HSE06+D3 run on rhombohedral YOI [R-3m] finished: theoretical energy gap = 3.09 eV
hybrid DFT (HSE06) run on Ba2BiI [R-3m] finished: theoretical energy gap = 1.38 eV
HSE06@PBE run on tetragonal LiBSiO4 [I-4], +1.6% (001) biaxial strain, out-of-plane dimension fixed finished: theoretical energy gap = 8.27 eV
DFT (r2SCAN) run on tetragonal SnCo2Sc2 [P4/mbm] finished: theoretical energy gap = 0.00 eV
hybrid DFT (HSE06) run on TlSnBr2F [Imm2] finished: theoretical energy gap = 3.61 eV
r²SCAN+U run on hexagonal V2MgO3 [P63/mcm] finished: theoretical energy gap = 2.72 eV
GW (G₀W₀@PBE) run on alpha-KHF2 [I4/mcm] finished: theoretical energy gap = 11.24 eV
DFT-LDA run on rhombohedral Al5Ni2(11-20) surface [R-3m], 4.2 Å thick film finished: theoretical energy gap = 0.00 eV
DD-r²SCANH with spin-orbit coupling run on rhombohedral Ca3Ge2O4Te3 [R3m] finished: theoretical energy gap = 2.69 eV
GW (G₀W₀@PBE) run on cubic BAs [F-43m], +2.4% biaxial strain in the (001) plane finished: theoretical energy gap = 1.27 eV [measured: unstrained BAs (zincblende, F-43m): band gap 1.82 eV]
GW (G₀W₀@PBE) run on c-BN, (001)-plane biaxial strain: +2% finished: theoretical energy gap = 5.49 eV [measured: unstrained BN (zincblende, F-43m): band gap 6.36 eV (298 K)]
r²SCAN+rVV10 run on tetragonal KH2PO4 [I4cm] finished: theoretical energy gap = 5.38 eV [measured: KH2PO4 (tetragonal paraelectric, I-42d): band gap 7.6 eV]
DD-r²SCANH with spin-orbit coupling run on zircon ThGeO4 finished: theoretical energy gap = 7.04 eV
r²SCAN+rVV10 run on Ti(SeO3)2 [P-3] finished: theoretical energy gap = 2.46 eV
PBE+U run on tetragonal perovskite TiPbO3 finished: theoretical energy gap = 2.12 eV
HSE06+D3 run on monoclinic NOCl [Cm] finished: theoretical energy gap = 3.21 eV